Simulation summary

Within r²SCAN, Mn21Ru2C6 in Fm-3m is found to have an atomic volume of 11.1 Å^3/atom.

Within GGA-PBEsol, PdPtSi4 in #123 (at 15 GPa) is found to have a lowest ω_opt(Γ) (< 0 if imaginary) of 80.21 cm^-1.

CaMnO2 in #38 was studied in r²SCAN, where its atomic volume equals 12.3 Å^3/atom.

Within r²SCAN, ZnSnF6 in R-3 is found to have an atomic volume of 13.3 Å^3/atom. As measured, it has a volume of 13.55 Å³/atom (diffraction).

Rb2RhCl6 in Fm-3m was studied in r2SCAN+rVV10, where its absorptive part of the interband relative permittivity at 0.5 eV equals 0.05, its absorptive part of the interband relative permittivity at 0.75 eV equals 0.12, its absorptive part of the interband relative permittivity at 1 eV equals 0.35, its absorptive part of the interband relative permittivity at 1.25 eV equals 0.57, its absorptive part of the interband relative permittivity at 1.5 eV equals 0.58 and its absorptive part of the interband relative permittivity at 2 eV equals 0.03.

Within r²SCAN, La2Ni2Zn in #15 is found to have a Re εr at 633 nm wavelength of -2.9 and an imaginary part of the dielectric constant at a wavelength of 633 nm of 22.

Within HSE, arsenopyrite AsFeS is found to have a calculated minimum vertical gap between the valence and conduction bands of 1.65 eV and a calculated band-gap energy (incl. SOC) of 1.26 eV. Experiment gives it a band gap of 0.78 eV.

CTiV in #31 was studied in PET-OMAD-S (machine-learned potential), where its atomic volume equals 11.6 Å^3/atom.

The Ho_Y defect in spinel MgS4Y2 in #227 (in the growth that favours it most) was studied in r2SCAN with HSE06 band edges, where its defect formation energy at the valence band maximum (q = +2) equals 0.35 eV, its defect formation energy at the valence band maximum (q = +1) equals 0.01 eV and its defect formation energy at the valence band maximum (q = 0) equals 0.04 eV.

MgMn2Na2O6 in #12 was studied in r2SCAN+U, where its Curie temperature (Tc) equals 26 K, its mean-field ordering temperature equals 66 K, its Curie–Weiss temperature equals 66 K and its bandwidth of the spin-wave dispersion equals 19 meV.

LaCu4Sb3 in P4/mmm was studied in r²SCAN, where its mean La Bader volume equals 24.0 Å³, its mean Cu Bader volume equals 15.3 Å³ and its mean Sb Bader volume equals 26.5 Å³.

Within r²SCAN, CFeTb in #131 is found to have an E_form of -0.29 eV per atom.

Within vdW-DF3-opt2, AlCTa2 MAX phase is found to have an elastic modulus C33 of 334 GPa, an elastic modulus C44 of 156 GPa and an elastic modulus C66 of 114 GPa.

K7NbO24S6 in #148 was studied in r²SCAN, where its number of 3p electrons per potassium atom in filled states equals 6.0, its occupied K 3p band center relative to the valence band maximum equals -10.72 eV, its number of 4d electrons per niobium atom in filled states equals 2.6, its occupied Nb 4d band center relative to the valence band maximum equals -4.76 eV, its number of 3p electrons per sulfur atom in filled states equals 1.2 and its occupied S 3p band center relative to the valence band maximum equals -5.72 eV.

Al3As2Sb in Immm was studied in HSE (remark: doubtful: it includes the strain energy of another functional's geometry), where its E_form equals -0.17 eV per atom.

A (001)-oriented surface of Au2ScSi in #63 (10.4 Å film) was studied in r²SCAN, where its γ_surf equals 1.50 J m⁻².